Calculations on CaIrIn2 (space group Cmcm) with r2SCAN yield a volume of 22.4 Å³ per atom.
Calculations on MnCo (space group Pm-3m) with SevenNet-0 (machine-learned potential) yield a volume of 10.8 Å³ per atom.
With BLYP, we obtain for BaZn2MgSi2O8 (space group P-3) a volume of 12.4 Å³ per atom.
Calculations on RbLiCoCl4 (space group P21/m) with r2SCAN+U+rVV10 yield a volume of 24.8 Å³ per atom.
Calculations on BaRuIn3 (space group Pm-3m) with r2SCAN yield a volume of 27.9 Å³ per atom.
Calculations on Pt5Cu (space group P4/mmm) with EAM (force field) yield a volume of 14.3 Å³ per atom.
Calculations on rammelsbergite (NiAs2) (space group Pnnm) with LDA yield a volume of 15.7 Å³ per atom. In experiments on it, the volume is 16.29 Å³/atom (diffraction).
Calculations on Y2ZnSe4 (space group Fd-3m) with r2SCAN+rVV10 yield a volume of 26.5 Å³ per atom.